1. monoclinic In2Si2O7 (space group C2/m, monoclinic): DFT (r2SCAN) pressure coefficient of the highest zone-center phonon frequency 5.39 cm⁻¹ per GPa, mode Grüneisen parameter γi for the highest zone-centre optical mode 0.79, pressure derivative of the highest Raman-active phonon frequency 6.97 cm⁻¹ per GPa, minimum Grüneisen parameter of zone-center modes above 50 cm⁻¹ -2.91, bulk modulus K under hydrostatic loading 168 GPa, highest Γ-point phonon frequency without LO–TO splitting 1153 cm^-1; vs experiment: highest zone-centre phonon 1175 cm⁻¹ (infrared spectroscopy)
2. Rb3CrN3 (space group C2/m): DFT (r2SCAN) pressure coefficient of the highest zone-center phonon frequency 8.02 cm⁻¹ per GPa, mode Grüneisen parameter γi for the highest zone-centre optical mode 0.33, pressure derivative of the highest Raman-active phonon frequency 8.02 cm⁻¹ per GPa, minimum Grüneisen parameter of zone-center modes above 50 cm⁻¹ 0.22, bulk modulus K under hydrostatic loading 37 GPa, highest Γ-point phonon frequency without LO–TO splitting 906 cm^-1
3. cubic tantalum iron arsenide (TaFeAs) (space group F-43m, cubic): DFT (r2SCAN) pressure coefficient of the highest zone-center phonon frequency 2.46 cm⁻¹ per GPa, mode Grüneisen parameter γi for the highest zone-centre optical mode 1.79, pressure derivative of the highest Raman-active phonon frequency 2.46 cm⁻¹ per GPa, minimum Grüneisen parameter of zone-center modes above 50 cm⁻¹ 1.79, bulk modulus K under hydrostatic loading 213 GPa, highest Γ-point phonon frequency without LO–TO splitting 292 cm^-1